When LaSnS (space group P4/nmm) is calculated with r²SCAN+rVV10, the plasma frequency is 5.02 eV, the rms Fermi velocity is 7.64 ×10⁵ m/s, the resistivity times mean free path is 18.3 ×10⁻¹⁶ Ω m², the lowest plasma frequency is 1.49 eV, the highest plasma frequency is 6.06 eV and the resistivity times mean free path along best axis is 13.1 ×10⁻¹⁶ Ω m².

When Cr1 Nb1 Pt6 (space group P4/mmm) is calculated with r2SCAN meta-GGA, the nearest neighbours (Nb–Pt) is 2.77 Å, the nearest neighbours (Pt–Pt) is 2.77 Å and the nearest neighbours (Cr–Pt) is 2.79 Å.

When a-Fe₈₀P₁₃C₇ is calculated with r2SCAN meta-GGA (remark: a learned potential made the glass; this method failed its lab check), the vibrational thermal conductivity at 300 K is 0.89 W/(m K).

When In1 La2 Si3 Zn4 (space group P4̄m2) is calculated with r2SCAN meta-GGA, the permittivity at 633 nm (ε1) is 1.8 and the permittivity at 633 nm (ε2) is 25.

When Mo1 Nb1 Ta1 V1 (space group F4̄3m) is calculated with r²SCAN + SOC, the orbital moments (spins along [1 −1 1], Nb) is -0.010 μB and the orbital moments (spins along [110], Nb) is -0.005 μB.

When Au4 Ba1 Ca2 Mg1 (space group R3̄m) is calculated with r2SCAN meta-GGA, the quadrupole coupling size (Ca) is 3.08 MHz, the highest NQR line (Ca) is 0.661 MHz, the field gradient Vzz (Mg) is -0.41 ×10²¹ V/m², the field gradient's asymmetry (Mg) is 0.00, the quadrupole coupling size (Mg) is 1.99 MHz and the highest NQR line (Mg) is 0.598 MHz.

We ran HSE06 hybrid DFT on O4 Pb1 Sn1 (space group Cmmm) and found that its theoretical band gap is 1.21 eV.

We ran HSE06 hybrid DFT on Te on Hf's site in amorphous HfSiO4 (mean over sites) (remark: this method missed its lab check; a learned potential made the glass; often inside a band) and found that its vertical level above valence band (charge +1 to +2) is -0.43 eV, its vertical level below conduction band (charge +1 to +2) is 6.37 eV, its vertical level above valence band (charge 0 to +1) is -0.17 eV and its vertical level below conduction band (charge 0 to +1) is 6.09 eV.

We ran r2SCAN meta-GGA on Ba2Ca3InAl5 (space group P-6m2) and found that its resistivity times mean free path along worst axis is 31.5 ×10⁻¹⁶ Ω m².

When Ba3CS (space group P-1) is calculated with r2SCAN meta-GGA (remark: the magnetic order is undecided), the magnetic moment is 0.00 μB/atom.

When Hg1 Mg4 S2 Te3 (space group R3m) is calculated with DFT (PBEsol), the theoretical band gap is 0.39 eV.

When O18 Pt7 Sr2 (space group P1̄) is calculated with r2SCAN meta-GGA, the elastic constant (C44) is 84.3 GPa, the elastic constant (C55) is 68.9 GPa, the elastic constant (C66) is 77.4 GPa, the elastic constant (C14) is 11.0 GPa, the elastic constant (C15) is -26.9 GPa and the elastic constant (C16) is -5.7 GPa.

When the complex formed by a Si substitutional on Hf and a W substitutional on Hf (Si_Hf–W_Hf) in monoclinic hafnium oxide (space group P2₁/c) is calculated with r2SCAN meta-GGA, the transition level above valence band (+3/+2) is -0.37 eV, the transition level above valence band (+2/+1) is 2.57 eV, the transition level above valence band (+1/0) is 3.18 eV, the transition level above valence band (0/-1) is 3.91 eV and the transition level above valence band (-1/-2) is 4.20 eV.

We ran HSE06 + SOC on Os1 Sb1 Se1 (space group P2₁/c) and found that its undoped Seebeck coefficient (best conducting, 900 K) is 287 μV/K, its undoped Seebeck coefficient (second, 900 K) is 35 μV/K and its undoped Seebeck coefficient (third, 900 K) is 58 μV/K.

When O5 Sc1 Ti2 (space group Cc) is calculated with GW (G₀W₀@r²SCAN), the distance between the two spins' conduction bottoms is 0.12 eV, the quasiparticle weight at valence top is 0.59 and the quasiparticle weight at conduction bottom is 0.63.

When F3 O3 Rb3 Te1 (space group R3) (with the lattice vectors of Cs₃TeO₃F₃) is calculated with DFT (PBEsol), the elastic constant C33 is 16.09 GPa, the elastic constant C44 is 11.19 GPa, the Poisson's ratio (Hill average) is 0.238, the longitudinal speed of sound in a polycrystal is 2.700 km/s, the transverse speed of sound in a polycrystal is 1.584 km/s and the elastic Debye temperature is 188.7 K.

When the interface between CaAu₅ and Si(001) is calculated with r²SCAN with HSE06 band edges (remark: this method failed its lab check), the electron barrier is 0.37 eV and the hole barrier is 0.75 eV.

We ran HSE06 + SOC on hole carriers in Ba1 Bi2 Mg1 Sr1 (space group Cmc2₁) and found that its Seebeck coefficient at 600 K (doping 1e+18 per cm³) is 217 μV/K, its Seebeck coefficient at 600 K (doping 1e+19 per cm³) is 246 μV/K and its Seebeck coefficient at 600 K (doping 1e+20 per cm³) is 116 μV/K.

We ran r²SCAN+rVV10 on Mn1 Te3 Ti1 Tl1 (space group P2₁/m) and found that its electron effective mass is 1.20 m_e.

We ran r2SCAN meta-GGA on a (201̄)-oriented Nb1 O33 Ta12 surface (space group C2) (terminated by O over Ta (out of TaO), O, O, Ta and O and, on the other side, terminated by O over O (out of TaO), O, Nb and TaO) and found that its mean surface energy is 1.20 J/m² and its mean tensile surface stress averaged over directions is 3.3 N/m.

When Ca6GaAl (space group I4/mmm) is calculated with r2SCAN meta-GGA, the width of hyperbolic range is 0.00 eV and the mean interband ε2 from 800 to 2500 nm is 31.

We ran r2SCAN meta-GGA on Be2 Ni3 Y1 (space group P6/mmm) and found that its wavelength (dip in reflectance) is 410 nm and its reflectance (dip in reflectance) is 39 %.

When In1 Mo2 O8 Sc1 (space group P3̄m1) is calculated with r²SCAN + SOC, the valence spin splitting is 0.00 meV, the valence spin splitting coefficient α is 0.00 eV Å, the conduction spin splitting is 0.00 meV and the conduction spin splitting coefficient α is 0.00 eV Å.

When I6 Rb4 Yb1 (space group R3̄c) is calculated with r²SCAN+rVV10, the electron mass (in the ab plane) is 0.35 m_e and the electron mass (along c) is 0.30 m_e.

When As1 Bi1 Mg2 O6 (space group R3) (with the lattice vectors of Mg₂ScBiO₆) is calculated with MS0, the electron effective mass is 0.71 m_e.

We ran r2SCAN meta-GGA on a (101̄1)-oriented yttrium scandate surface (space group P6₃/mmc) (terminated by a half layer of Y over 2 O) and found that its theoretical gap at face is 3.25 eV.

When Al1 Mn1 Mo1 Ti1 (space group F4̄3m) is calculated with r2SCAN meta-GGA, the magnetic moment is 0.55 μB/atom.

When Sb4 Y3 Zr1 (space group P2/c) is calculated with r²SCAN+rVV10, the theoretical band gap is 0.00 eV.

When free carriers (electrons) in lithium orthothiostannate (space group Pnma) is calculated with HSE06 + SOC, the Seebeck coefficient at 600 K (doping 1e+18 per cm³) is -678 μV/K, the Seebeck coefficient at 600 K (doping 1e+19 per cm³) is -480 μV/K, the Seebeck coefficient at 600 K (doping 1e+20 per cm³) is -284 μV/K and the Seebeck coefficient at 600 K (doping 1e+21 per cm³) is -93 μV/K.

When In6 Pt4 Y1 (space group I4̄2m) is calculated with r2SCAN meta-GGA, the mean Bader basin volume (Y) is 17.3 Å³, the mean Bader basin volume (Pt) is 24.6 Å³ and the mean Bader basin volume (In) is 21.1 Å³.

When ZrTi (space group P-3m1) (4 + 4 superlattice) is calculated with vdW-DF-C09, the density of states within about 0.4 eV of the Fermi level is 1.312 states/eV per atom.

We ran r2SCAN meta-GGA on Ca1 Ge1 Mn1 (space group Pnma) and found that its volume is 21.0 Å³/atom. Experimentally, Ca1 Ge1 Mn1 (P4/nmm) has a volume of 21.53 Å³/atom (diffraction).